Computed values

thortveitite-type indium pyrosilicate, -1% uniaxial strain along [001] by SOGGA (remark: without LO-TO splitting) -> maximum zone-center phonon frequency (no LO-TO splitting) 1136 1/cm; vs observed: unstrained In2Si2O7 (C2/m): highest zone-centre phonon 1175 cm⁻¹ (infrared spectroscopy)